{"formula": "LiV(HPO4)(PO4)", "sg": "P2_1", "xc": "HSE06", "computed bandgap [eV]": 2.73}
{"formula": "Mg2SnS3O", "sg": "Cm", "case": "+5.4% shear strain between [001] and [010]", "xc": "r2SCAN+D3(BJ)", "computed bandgap [eV]": 0.74}
{"formula": "SrRh2P2", "sg": "P3221", "xc": "r2SCAN", "computed bandgap [eV]": 0.18}
{"formula": "ScBi3Se6", "sg": "R3m", "xc": "GW (G₀W₀@PBEsol)", "computed bandgap [eV]": 1.02}
{"formula": "Na5Al3F14", "sg": "P4/mnc", "xc": "B3LYP", "computed bandgap [eV]": 9.11}
{"formula": "Sc2LiGa2", "sg": "P4/mbm", "xc": "HISS", "computed bandgap [eV]": 0.00}
{"formula": "Lu2O3", "sg": "Cmcm", "xc": "LDA", "computed bandgap [eV]": 2.35, "measured": "Lu2O3 (Ia-3): band gap 5.5 eV (optical edge)"}
{"formula": "C15H19AgBrN3O", "sg": "P-1", "xc": "r2SCAN+rVV10", "computed bandgap [eV]": 2.78}
{"formula": "NaZnAs", "sg": "P4/nmm", "xc": "WC", "computed bandgap [eV]": 0.41}
{"formula": "ErPdP", "sg": "Pnma", "xc": "r2SCAN", "remark": "4f levels left out", "computed bandgap [eV]": 0.00}
{"formula": "SrIr2Zn", "sg": "R-3m", "xc": "r2SCAN", "computed bandgap [eV]": 0.00}
{"formula": "BaNb4O11", "sg": "P6_322", "xc": "GW (G₀W₀@r2SCAN)", "computed bandgap [eV]": 4.19}